compound; space group; case; experimental value; method; remark; top optical phonon [cm-1]
RbAuS₂; P4/mbm; -; -; PET-OMat-S (machine-learned potential); without LO-TO splitting; 319
Au₂SnSb; R3̄m; +0.75% biaxial strain in the (11-20) plane; -; DFT-HSE06; without LO-TO splitting; 118
6H-SiC; P6₃mc; -; SiC (3-layer polytype, F-43m): highest zone-centre phonon 795 cm⁻¹ (Raman); DFT-HSE06; without LO-TO splitting; 970
BaAuIn₃; I4mm; -; -; optPBE-vdW; without LO-TO splitting; 139
AuCd₂InSe₄; Cm; -; -; PET-OMat-S (machine-learned potential); without LO-TO splitting; 197
Cr₂Rh; Fd3̄m; -; -; HISS; without LO-TO splitting; 312
Ag4OSe; P4mm; -; -; r²SCAN+D3(BJ); "doubtful: it relaxed to a cell whose proportions differ from the given one's by over 8%; without LO-TO splitting"; 408
Rh₂InSn; P4/mmm; -; -; PET-OMAD-S (machine-learned potential); without LO-TO splitting; 202
CsRbMnF₅; Pmmm; -; -; SevenNet-l3i5 (machine-learned potential); without LO-TO splitting; 524
AsPO5; P212121; -; -; DFT-r2SCAN; without LO-TO splitting; 1177
CdHg₄Zn₃Se₈; R3m; -; -; DFT-r2SCAN; without LO-TO splitting; 225
Ga₂Al₃As₃Sb₂; Imm2; +3% biaxial strain in the (001) plane; -; MACE-MPA-0+D3(BJ) (machine-learned potential); without LO-TO splitting; 333
Y2MgTe4; C2/m; -; -; r²SCAN+rVV10; without LO-TO splitting; 240
BaB₂HfO₆; R3̄; -; -; MACE-MPA-0+D3(BJ) (machine-learned potential); without LO-TO splitting; 1204
Ti₃MoSi₂; Fmm2; -1% uniaxial strain along [010]; -; DFT-r2SCAN; without LO-TO splitting; 459
Cs₂CeCl₆; Fm3̄m; -; -; DFT-PBEsol; without LO-TO splitting; 285